First-principles data

formula; space group; case; method; result; expt.
Al4GeP3; P-43m; -; r2SCAN; net magnetic moment 0.00 μB/atom; -
Ir3Zn5; I4/mmm; -; r2SCAN; bulk modulus 195 GPa; -
CsYCdSe3; Cmcm; -; r2SCAN; "lattice constant a 4.277 Å; lattice constant b 16.12 Å; lattice constant c 11.17 Å; density 4.925 g/cm³; mean distance to the nearest neighbour 2.840 Å"; a = 4.239, b = 15.819, c = 11.064 Å (153 K, diffraction, on the paper's own axes), density 5.114 g/cm³ (orthorhombic, 153 K, calculated from X-ray cell)
stannite Cu2HgSnTe4; -; -; r2SCAN+rVV10; "absorption of a small sphere in water (400 to 700 nm) 9.9 μm²/μm³; absorption of a small sphere in water (700 to 1350 nm) 4.5 μm²/μm³"; -
tetradymite (Bi2Te2S); R-3m; -; r2SCAN+rVV10; "highest phonon frequency 231 cm-1; highest longitudinal phonon frequency at gamma 228 cm-1; mean phonon frequency 101 cm-1; Debye temperature of the mean phonon frequency 194 K; widest phonon gap 0 cm-1; zero point energy 18.8 meV/atom"; -
Ag5BiSe5; C2/m; -; r2SCAN; mean interband ε2 from 800 to 2500 nm 13; -
Pd4AuAl; C2/m; -; r2SCAN; "absorption of a small sphere in water (400 to 700 nm) 20 μm²/μm³; absorption of a small sphere in water (700 to 1350 nm) 4.8 μm²/μm³"; -
LuRhO3 perovskite; -; -; r2SCAN; volume 11.1 Å³/atom; -
TmRuGa3; Pm-3m; -; r2SCAN; "root mean square Fermi speed 0.53 ×10⁶ m/s; coupling weighted logarithmic mean phonon energy 13 meV; coupling weighted root mean square phonon energy 16 meV; lambda times mean square phonon energy 97 meV²; phonon energy below which half of lambda lies 14 meV; highest phonon energy 31 meV"; -
CoSO4; Cmcm; -; r2SCAN+U; volume 11.2 Å³/atom; CoSO4 (Pnma): volume 11.45 Å³/atom (diffraction)
C10H10Cl2N2Si; P-1; -; r2SCAN+rVV10; formation energy -0.17 eV/atom; -
ThTiO4; I41/amd; -; HSE06; "calculated least direct gap 5.73 eV; calculated band gap with spin-orbit coupling 5.41 eV; calculated least direct gap with spin-orbit coupling 5.55 eV"; -
IO2F; P212121; electrons; HSE06 + spin-orbit coupling; "highest power factor over relaxation time (300 K) 4.7 ×10¹⁰ W/(m K² s); highest power factor over relaxation time (600 K) 12 ×10¹⁰ W/(m K² s); highest power factor over relaxation time (900 K) 23 ×10¹⁰ W/(m K² s)"; -
NaBa2PuO6; Fm-3m; -; r2SCAN+U; "energy above hull 12 meV/atom; density 6.84 g/cm³"; -
Mg2Zn2SeTe3; P-4m2; -; PBEsol; lowest optical phonon at the zone centre (negative if imaginary) 37.03 cm⁻¹; -
jarandolite (CaB3O4(OH)3); -; -; r2SCAN; "electron Frohlich coupling 2.43; electron polaron binding 200 meV; electron polaron mass 1.0 m_e; mean longitudinal polar phonon 79 meV"; -
CaLaAl3O7; P21; -; HSE06; calculated band gap 6.01 eV; -
Sr18NiTi6Ge2O36; Fmmm; -; r2SCAN, of the electrons alone, at long wavelengths; "refractive index 2.166; birefringence 0.105"; -
orthorhombic Ca3SiO(110)/monoclinic Ag2SiS3(10-1) stack; -; -; r2SCAN+rVV10 with HSE06 band edges; "valence offset (film less substrate) 2.90 eV; conduction offset (film less substrate) 0.950 eV"; -
Ti3Fe2Sn3; P-62m; -; r2SCAN; mean interband ε2 from 800 to 2500 nm 48; -
Ta4SeS; P4mm; -; vdW-DF-cx; formation energy -0.56 eV/atom; -
Hg2Cd3Te5; R3m; -; PET-OMAD-S (machine-learned potential); formation energy -0.28 eV/atom; -
Ac2RuO5; I4/m; -; r2SCAN; "electrons per atom (filled shells, Ac 6d) 1.0; band centre from the valence band top (filled shells, Ac 6d) -2.74 eV; electrons per atom (filled shells, Ac 5f) 0.4; band centre from the valence band top (filled shells, Ac 5f) -2.13 eV; electrons per atom (filled shells, Ru 4d) 5.9; band centre from the valence band top (filled shells, Ru 4d) -4.33 eV"; -
InGaTeSe; P3m1; -; r2SCAN+rVV10 and r2SCAN; "strongest infrared line 174 cm-1; strongest infrared line's intensity 396 km/mol; total infrared intensity 549 km/mol; highest polar longitudinal frequency 252 cm-1"; -